DFT results

Compound & Space group & Case & Theory & Remark & Result & measured \\
\hline
Zr5Co2Pt & I4/mcm & - & r²SCAN & - & unscreened plasma energy of free electrons 2.54 eV; least unscreened plasma energy over polarisations 2.00 eV; lowest plasmon 16.39 eV; plasmonic quality −ε1/ε2 at 633 nm 0.21; sunlight absorbed by an opaque piece 37 %; daylight through a 10 nm film 21 % & - \\
rhombohedral Rb3La3CeS8 (rubidium lanthanum cerium sulfide) & R-3m, #166 & - & r2SCAN+rVV10 & - & electron density of states mass 29 m_e; effective density of conduction states at 300 K 3.9e+21 per cm³; distance to the next conduction band 0.15 eV; hole mass 2.4 m_e; hole density of states mass 5.5 m_e; effective density of valence states at 300 K 3.2e+20 per cm³ & - \\
rhombohedral NaDySe2 (sodium dysprosium selenide) & R-3m, #166 & (11-20) face, 4.1 Å thick film & SCAN+rVV10 & doubtful: it includes the strain energy of another functional's geometry & surface energy 0.7 J/m2 & - \\
tetragonal Ba-Mg-Al-Sn compound BaMgAlSn2 & I-4m2, #119 & - & PET-MAD-S 1.6 (machine-learned potential) & without LO-TO splitting & highest zone-center phonon 240 cm-1 & - \\
tetragonal AgCuCdSiTe4 & I-4, #82 & under biaxial strain of +2% in the (110) plane & mBEEF & - & energy relative to the unstrained cell 5.238 meV/atom; mean in-plane stress, positive in tension 1.586 GPa & - \\
monoclinic Ni3PdTe8 (nickel palladium telluride) & C2/m, #12 & - & r2SCAN+rVV10 & - & calculated band gap 0.0 eV & - \\
orthorhombic MoPAs & Cmc2_1, #36 & - & r²SCAN & - & formation energy -0.4 eV/atom & - \\
C15 ZrFe2(1 0 0) slab & Fd-3m, #227 & Zr termination above 2 Fe and, on the other side, 2 Fe termination above Zr & r²SCAN & - & mean surface energy 2.50 J/m²; mean tensile surface stress averaged over directions 1.5 N/m & - \\
rhombohedral Ge4SF6 & R3, #146 & at 1.5 gigapascals & LDA & - & volume 15 Å³/atom & - \\
CoSi(100) (P2_13) deposited on GdVO4(110) (I4_1/amd) & - & - & r2SCAN+rVV10 with HSE06 band edges & this method failed a lab check: a barrier's change between two metals on one substrate; 4f levels left out & electron barrier 0.46 eV; hole barrier 4.00 eV & - \\
orthorhombic In8Ga4Sb9P3 & Fmm2, #42 & - & HISS+SOC & doubtful: it includes the strain energy of another functional's geometry & energy of mixing from In2GaP3 and In2GaSb3 in the P-4m2 structure 28.05 meV/atom & - \\
CaCu5-type YCu5 & - & - & r²SCAN & - & mean Bader basin volume (Y) 15.2 Å³; mean Bader basin volume (Cu) 14.4 Å³ & - \\
trigonal AcHgO6I & P312, #149 & under biaxial strain of +3% in the (0001) plane & r2SCAN+D3(BJ) & - & energy relative to the unstrained cell 18.22 meV/atom; mean in-plane stress, positive in tension 6.215 GPa & - \\
tetragonal Ga2AlN3 (gallium aluminum nitride) & P-4m2, #115 & - & r2SCAN0 & - & calculated widest gap near the Fermi level 4.743 eV; calculated gap between filled and empty levels 4.743 eV & Ga2AlN3 (alloy, P63mc): band gap = 4.09 eV (film, photoluminescence peak) \\
cubic Nb-Ni compound Nb3Ni(3 1 0) slab & Pm-3n, #223 & spin-unpolarized & r²SCAN & - & work function 3.9 eV & - \\
Cs2NiMoSe4 & Fddd & - & r2SCAN+rVV10 shifted to the HSE06 gap & - & calculated onset above band gap 0.45 eV; onset of direct absorption at 10 per μm 1.97 eV; efficiency of an ideal solar cell 0.5 μm thick by direct absorption 19.1 % & - \\
tetragonal Mg-Ta-Pt compound Mg3TaPt12 & P4/mmm, #123 & - & r²SCAN & - & states at the Fermi level per eV per atom of its element (Ta 5d) 0.29; states at the Fermi level per eV per atom of its element (Pt 5d) 0.78 & - \\
tetragonal Li2ClI & I-42d, #122 & under biaxial strain of +1.5% in the (001) plane & evGW0@PBEsol & - & calculated band gap 6.8 eV & - \\
AgIn3P2Se2 & P-4m2 & Ag on In's site, site 1d at 0 0 0.5, in the growth that favours it most & r2SCAN+rVV10 with HSE06 band edges & further charges may be stable & formation energy with Fermi level in mid gap 1.72 eV & - \\
orthorhombic C12H8Br2O & Ccc2, #37 & - & r2SCAN+rVV10 & - & distance to the next valence band 0.00 eV & - \\
orthorhombic GdCrS3 (gadolinium chromium sulfide) & Pnma, #62 & 155Gd Mössbauer parameters & r²SCAN & - & isomer shift against a source in SmPd3 (Gd) 0.62 mm/s; quadrupole coupling (Gd) -0.88 mm/s; field gradient Vzz (Gd) -2.00 ×10²¹ V/m²; field gradient's asymmetry (Gd) 0.21 & - \\
BiCu3S3 & P212121 & (011) surface, ending in S over Cu and S, from the bulk band edges & HSE06 & - & surface ionization energy 5.7 eV & BiCu3S3 (P212121): surface ionisation energy = 5.18 eV (cleaned surface, slight bismuth oxide remnant, XPS) \\
tetragonal EuZn2Ge2 (europium zinc germanide) & P4/nmm, #129 & - & PBEsol & - & resistivity at 300 K (a) 18 μΩ cm; resistivity at 300 K (c) 220 μΩ cm & - \\
NbFeRuZn & I-4m2 & - & r²SCAN & - & magnetic moment 0.0 μB/atom & - \\
amorphous Si59P21Al20 oxide & - & - & r²SCAN & a learned potential made the glass & static dielectric constant 4.443 & - \\
BiSc5Te4 & Immm & (103) surface & r2SCAN+rVV10 & - & surface energy 0.7 J/m2 & - \\
amorphous silicon yttrium boron oxynitride (Si0.52Y0.4B0.08O0.687N0.715) & - & - & r2SCAN+rVV10 & a learned potential made the glass & density 3.902 g/cm³; Young's modulus 124.587 GPa; mean coordination of the cations 4.842; mean bond length 2.038 Å; formation energy -2.306 eV/atom & - \\
monoclinic Mn3NiAs4 (manganese nickel arsenide) & P2/m, #10 & - & r²SCAN & - & nearest neighbours (Ni–As) 2.47 Å; nearest neighbours (Mn–As) 2.50 Å & - \\
cubic Mn-Ir-In compound Mn2IrIn & F-43m, #216 & - & r²SCAN & not the ground state & formation energy -0.2 eV/atom & - \\
tetragonal Hf-Zr-Pt compound HfZr3Pt2 & P4mm, #99 & - & HSE06 & - & lowest optical phonon at the zone centre (negative if imaginary) 69.12 cm⁻¹ & - \\
hexagonal BaZnSi (barium zinc silicide) & P6_3/mmc, #194 & - & HSE06 + SOC & - & undoped Seebeck coefficient (a, 300 K) 5 μV/K; undoped Seebeck coefficient (a, 600 K) 7 μV/K; undoped Seebeck coefficient (a, 900 K) 10 μV/K; undoped Seebeck coefficient (c, 300 K) -27 μV/K; undoped Seebeck coefficient (c, 600 K) -51 μV/K; undoped Seebeck coefficient (c, 900 K) -71 μV/K & - \\
tetragonal Li2HfTiIr2Ge2 & P-4m2, #115 & - & r²SCAN & - & volume 14 Å³/atom & - \\